Simulation summary

SnGeSi4O12 (C2) was studied in rigid-ion Morse (force field), where its bulk elastic modulus equals 30 GPa.
α-Sn (Fd-3m, No. 227) (+2.25% (110) biaxial strain) was studied in DFT (PBEsol), where its bulk elastic modulus equals 36 GPa. Experiment gives unstrained Sn (diamond cubic (alpha), Fd-3m) a bulk modulus of 43 GPa.
Within DFT (PBEsol), F2HNa (I4/mcm, No. 140) is found to have a bulk elastic modulus of 39 GPa.
Within DFT (PBEsol), L12 Rh3Sc is found to have a bulk elastic modulus of 213 GPa.
Within SevenNet-0 (machine-learned potential), Co2GeNiPdSi3 (Pm, No. 6) (periodic 1/1 multilayer) is found to have a bulk elastic modulus of 164 GPa.
CaNaSb (P6_3/mmc, No. 194) was studied in r²SCAN+rVV10, where its bulk elastic modulus equals 35 GPa.
Within r²SCAN+rVV10, KFe2P2 (I4/mmm) is found to have a bulk elastic modulus of 44 GPa.
O6Sn2TiZr (P4/mmm, No. 123) was studied in SevenNet-l3i5 (machine-learned potential), where its bulk elastic modulus equals 162 GPa.
Within DFT (PBEsol), α-B2Mo is found to have a bulk elastic modulus of 321 GPa. As measured, it has a bulk modulus of 317 GPa (powder, synchrotron XRD in a diamond anvil cell to 32.1 GPa).
Within r²SCAN+rVV10, Cd2GeS4 (I-42m, No. 121) is found to have a bulk elastic modulus of 36 GPa.
Within DFT (PBEsol), InBNAs (R3m) is found to have a bulk elastic modulus of 121 GPa.
Ti2NbVN4 (Cmmm) was studied in DFT (PBEsol), where its bulk elastic modulus equals 317 GPa.
LiLu (Pm-3m, No. 221) was studied in PET-MAD-S 1.6 (machine-learned potential), where its bulk elastic modulus equals 51 GPa.
nickeline (NiAs) (P63/mmc) was studied in PET-OMAD-S (machine-learned potential), where its bulk elastic modulus equals 143 GPa.
BaNiSi3 (I4mm, No. 107) was studied in r2SCAN meta-GGA, where its bulk elastic modulus equals 80 GPa.
face-centered cubic Li was studied in DFT-LDA, where its bulk elastic modulus equals 15 GPa. Measurements on Li (Im-3m) find a bulk modulus of 11.6 GPa (isothermal).
Within PET-OMAD-S (machine-learned potential), rock-salt CZr (Fm-3m, No. 225) (at 4 GPa) is found to have a bulk elastic modulus of 229 GPa. Experiment gives CZr (Fm-3m) at ambient pressure a bulk modulus of 206 GPa (298 K).
Within SevenNet-l3i5 (machine-learned potential), AlRuTi2 (P4/mmm, No. 123) is found to have a bulk elastic modulus of 156 GPa.
Rb2GeS3 (C2/m) was studied in r²SCAN+rVV10, where its bulk elastic modulus equals 20 GPa.
RbCuSb2Se4 (Cmcm) was studied in r²SCAN+rVV10, where its bulk elastic modulus equals 43 GPa.
Within DFT (PBE), BeIrLuSi2 (I-4m2, No. 119) is found to have a bulk elastic modulus of 146 GPa.
SnSi3 (Fmm2) (+0.5% biaxial strain in the (001) plane) was studied in DFT (PBEsol), where its bulk elastic modulus equals 67 GPa.
BeCdSSe (P3m1, No. 156) was studied in DFT (PBEsol), where its bulk elastic modulus equals 63 GPa.
Within DFT (PBEsol), Cu2GaInO4 (R-3m, No. 166) is found to have a bulk elastic modulus of 145 GPa.